Q: What does optB86b-vdW give for γ-CuI?
A: The isotropic shear modulus is 14.1 GPa, the isotropic Young's modulus is 38.2 GPa, the isotropic Poisson's ratio is 0.355, the elastic constant C11 is 54.4 GPa, the elastic constant C12 is 38.5 GPa and the elastic constant C13 is 38.5 GPa.
Experimentally, it has a C11 of 45.1 GPa (sphalerite) and a C12 of 30.7 GPa (sphalerite).

Task: estimate the LAK result for tetragonal TlInSe2.
Answer: isotropic shear modulus 10.6 GPa, isotropic Young's modulus 27.7 GPa, isotropic Poisson's ratio 0.309, elastic constant C11 34.6 GPa, elastic constant C12 15.8 GPa and elastic constant C13 13.0 GPa
Experimentally, it has a C11 of 42.11 GPa (single crystal, ultrasonic pulse-echo overlap), a C12 of 12.59 GPa (single crystal, ultrasonic pulse-echo overlap) and a C13 of 8.93 GPa (single crystal, ultrasonic pulse-echo overlap).

Task: estimate the vdW-DF3-opt2 result for scheelite-type BaWO4 (No. 88).
Answer: isotropic shear modulus 26.3 GPa, isotropic Young's modulus 69.4 GPa, isotropic Poisson's ratio 0.318, elastic constant C11 99.4 GPa, elastic constant C12 58.9 GPa and elastic constant C13 44.4 GPa

Task: estimate the revPBE+D3 result for rock-salt PbS.
Answer: isotropic shear modulus 32.1 GPa, isotropic Young's modulus 81.1 GPa, isotropic Poisson's ratio 0.263, elastic constant C11 149 GPa, elastic constant C12 11.0 GPa and elastic constant C13 11.0 GPa
When PbS (Fm-3m) is measured, the shear modulus is 31.9 GPa (galena, 298 K, Voigt-Reuss-Hill average), the Young's modulus is 70.4 GPa (ultrasonic pulse echo), the Poisson's ratio is 0.28 (300 K, ultrasonic pulse-echo), the C11 is 127 GPa (galena, single crystal, 298 K) and the C12 is 28.9 GPa (galena, 298 K).

Q: What does DFT (r2SCAN) give for cubic SrCl2?
A: The isotropic shear modulus is 15.1 GPa, the isotropic Young's modulus is 40.0 GPa, the isotropic Poisson's ratio is 0.323, the elastic constant C11 is 74.0 GPa, the elastic constant C12 is 19.4 GPa and the elastic constant C13 is 19.4 GPa.
Measurements on SrCl2 (Fm-3m) find a shear modulus of 14.34 GPa (fluorite, single crystal, 300 K, isotropic Hill average from single-crystal elastic constants, ultrasonic pulse), a Poisson's ratio of 0.327 (fluorite, single crystal, 298 K, isotropic Hill average from single-crystal elastic constants, Brillouin scattering), a C11 of 70.2 GPa and a C12 of 16 GPa (fluorite, single crystal, 300 K, ultrasonic).

Task: estimate the rev-vdW-DF2 result for α-Ti.
Answer: isotropic shear modulus 46.5 GPa, isotropic Young's modulus 123 GPa, isotropic Poisson's ratio 0.324, elastic constant C11 181 GPa, elastic constant C12 84.5 GPa and elastic constant C13 81.2 GPa
As measured, it has a shear modulus of 43.4 GPa (single crystal, Hill average of measured single-crystal constants), a Young's modulus of 103 GPa (in compression), a Poisson's ratio of 0.34 (hcp), a C11 of 162 GPa (hexagonal, single crystal, 298 K), a C12 of 93 GPa (hexagonal, single crystal) and a C13 of 69 GPa (hcp).

Q: What does BEEF-vdW give for Zr2SnC MAX phase (P63/mmc)?
A: The isotropic shear modulus is 81.7 GPa, the isotropic Young's modulus is 202 GPa, the isotropic Poisson's ratio is 0.238, the elastic constant C11 is 225 GPa, the elastic constant C12 is 63.4 GPa and the elastic constant C13 is 87.9 GPa.
As measured, Zr2SnC (P63/mmc) has a Young's modulus of 178 GPa.

Q: What does revTPSS give for calcite-type CdCO3?
A: The isotropic shear modulus is 32.9 GPa, the isotropic Young's modulus is 88.7 GPa, the isotropic Poisson's ratio is 0.347, the elastic constant C11 is 176 GPa, the elastic constant C12 is 92.1 GPa and the elastic constant C13 is 73.3 GPa.

Q: What does hybrid DFT (HSE06) give for YB6 (Pm-3m)?
A: The isotropic shear modulus is 82.5 GPa, the isotropic Young's modulus is 215 GPa, the isotropic Poisson's ratio is 0.302, the elastic constant C11 is 485 GPa, the elastic constant C12 is 28.7 GPa and the elastic constant C13 is 28.7 GPa.
As measured, YB6 (Pm-3m) has a Young's modulus of 383 GPa.